compound  space group  case  observed  theory  result
GaCaN  P4/nmm, tetragonal  -  -  PBEsol  resistivity of a square wire of width 8 nm at room temperature 21.7 uOhm cm; density × phonon-limited electrical resistivity at room temperature 58.3 μΩ cm g/cm³
Li2Fe2MoO5  C2/m  pH: 7  -  a Pourbaix diagram (r2SCAN+U, with tabulated energies of ions and oxides)  ΔG_pbx (pH 7, 1.23 V) 0.63 eV atom⁻¹; fraction of non-O, non-H atoms dissolved or released as gas at pH 7 and 1.23 V 60 %; PBR based on oxygen-containing solid products (pH 7, 1.23 V) 0.5
B3 zinc(II) oxide  -  +4.5% isotropic strain within the (111) plane  unstrained ZnO (phase not stated): density 5606 kg/m³ (hexagonal); unstrained ZnO (zinc blende, F-43m): a = 4.463 Å  PBEsol  lattice parameter a 4.642 angstrom; D_calc 5.428 g/cm³; average nearest-neighbor distance 1.990 angstrom; minimum first-shell distance around O 1.990 angstrom; first-shell O bond distance (max.) 2.019 angstrom; strain perpendicular to the (111) plane -3.746 %
Cs4PtAu3  C2/m  wavelength: 1064, thickness: 10  -  PBEsol, from the optical spectrum  intraband plasma energy ħω_p 3.08 eV
SrAg5  P6/mmm  -  -  WC  density of states N(E) averaged over approximately EF ± 0.2 eV 0.413 states/eV per atom
WHfO₅  Pmn2₁, orthorhombic  +1% biaxial strain parallel to (010), zero out-of-plane strain  -  PBE  calculated energy gap 0.73 eV
C54 TiSi2  Fddd  -  resistivity 15 μΩ cm (C54)  r2SCAN  intrinsic resistivity at 300 K 11.2 uOhm cm
indium selenochloride  P3m1, trigonal  -  -  r2SCAN+rVV10  CBM effective mass 0.23 m_e
Bi₂Mn₂Sr  I4/mmm, tetragonal  -  -  r2SCAN+rVV10  D_calc 7.36 g/cm³; formation energy with respect to competing phases 34 meV atom⁻¹; cohesive energy per atom 3.24 eV atom⁻¹
SbF₄  Cm, monoclinic  -  -  r2SCAN+D4  net magnetic moment μ 0.00 μ_B/atom
lead dihydroxide  Fdd2, orthorhombic  -  Pb(OH)2 (phase not stated): density 5.69 g/cm³  PBE  D_calc 5.76 g/cm³; formation energy with respect to competing phases 43 meV atom⁻¹; cohesive energy per atom 3.77 eV atom⁻¹
TiNdO₂N  Pnma, orthorhombic  -  -  PBE  D_calc 6.51 g/cm³; formation energy with respect to competing phases 93 meV atom⁻¹
CuRbTe₂  P4/nmm, tetragonal  -  -  r2SCAN+rVV10, for the best-conducting or the mean polarisation  lowest plasmon energy (best-conducting or mean polarization) 2.70 eV
MgThN2  I41/amd  no spin  -  r2SCAN  D_calc 7.56 g/cm³; cohesive energy per atom 5.65 eV atom⁻¹
AlRhRuTa  P4mm, tetragonal  -  -  r2SCAN  E_form -0.73 eV atom⁻¹
Nb₂TaO₃  P4/mmm, tetragonal  compare: mixture  -  PBE against the same mixture  PBE energy relative to the mixture of competing phases -3 meV atom⁻¹
CsGaSe2-mC16  C2/c  -  -  HSE06  calculated smallest direct gap 3.63 eV
Hf2ZrSe6  C2/m  sheet, 1 layer  -  PBE+D3(BJ)  energy of cleavage 0.44 J m⁻²
Ca₂AgKBr₆  Cmc2₁, orthorhombic  element: Ag, temperature: 600, vacancies: 0  -  PET-MAD corrected by r2SCAN+rVV10, by classical dynamics  logarithm of the silver tracer diffusion coefficient D* (or its upper limit) in the pristine crystal at 600 K -5.88 log₁₀ of cm²/s; base-10 logarithm of the silver ion conductivity (or its upper limit) in the pristine crystal at 600 K from molecular dynamics using a DFT-corrected interatomic potential -1.65 S/cm; activation energy of silver self-diffusion in the defect-free crystal from molecular dynamics with a DFT-corrected interatomic potential 0.39 eV
PbSnSe₂  P4/mmm, tetragonal  -  -  AM05  calculated energy gap 0.00 eV
LiAlGeSe4  I-4  -  -  r2SCAN+rVV10  calculated energy gap 2.14 eV
RbWCl6  R-3  -  -  r2SCAN+rVV10  calculated energy gap 0.28 eV
Li4HI3  Pm-3m  -  -  PBEsol  compression modulus 23 GPa
TiNiSi  F-43m  -  -  LDA  lowest q = 0 optical phonon frequency ν_opt (minus sign if imaginary) 311.1 cm-1
hexagonal lithium zinc antimonide  P6₃mc, hexagonal  -  -  r2SCAN  CBM effective mass 0.21 m_e
Ru₂TaTi  P4/mmm, tetragonal  -  -  PBEsol  density of states N(E) averaged over approximately EF ± 0.2 eV 0.777 states/eV per atom; average band velocity magnitude at EF 3.150 10⁵ m/s; Hill shear modulus 79.07 GPa; modulus of elasticity (Hill average) 214.8 GPa; elastic stiffness c11 354.1 GPa; elastic stiffness c12 168.5 GPa
TaBaCN  P4/nmm, tetragonal  -  -  HSE06  D_calc 8.24 g/cm³; formation energy with respect to competing phases 56 meV atom⁻¹
Au₂NaK₃As₂  P2₁/m, monoclinic  gap: HSE06, wavelength: 1550, thickness: 500  -  r2SCAN+rVV10 with independent particles and HSE06's gap  high-frequency dielectric constant ε∞ in the independent-particle approximation 8.00
PrNaCl₄  P3, trigonal  temperature: 300  -  self-consistent phonons (a learned potential corrected by r2SCAN+rVV10, on DFT's structure as the potential relaxed it when warm)  SCPH lowest static phonon frequency of the superlattice at room temperature with an interatomic potential corrected to the r2SCAN level 41 cm-1; static ω of the softest cell-doubling phonon (T = 300 K, SCPH, r²SCAN-corrected ML potential) 41 cm-1; static frequency of the lowest Γ-point optical phonon at room temperature from SCPH with an r2SCAN-corrected potential 50 cm-1; lowest optical ω_static(Γ), if polar (SCPH, 300 K, r2SCAN-corrected MLP) 50 cm-1; σ^A (300 K, SCPH, r²SCAN+rVV10-corrected ML potential) 0.26; volume at room temperature from SCPH with an r2SCAN-corrected machine-learned potential 23.84 Å³ per atom
NiGeSe  Pca2₁, orthorhombic  -  -  PBE  D_calc 7.00 g/cm³; formation energy with respect to competing phases -1 meV atom⁻¹; cohesive energy per atom 4.00 eV atom⁻¹; DOS at EF 0.13 per eV per atom
MoBaO₃  P4/mmm, tetragonal  -  MoBaO3 (perovskite type, Pm-3m): density 7.079 g/cm³ (X-ray cell volume)  r2SCAN+U  D_calc 6.86 g/cm³; formation energy with respect to competing phases -55 meV atom⁻¹
Na5H3O  Cm  -  -  rev-vdW-DF2  D_calc 1.46 g/cm³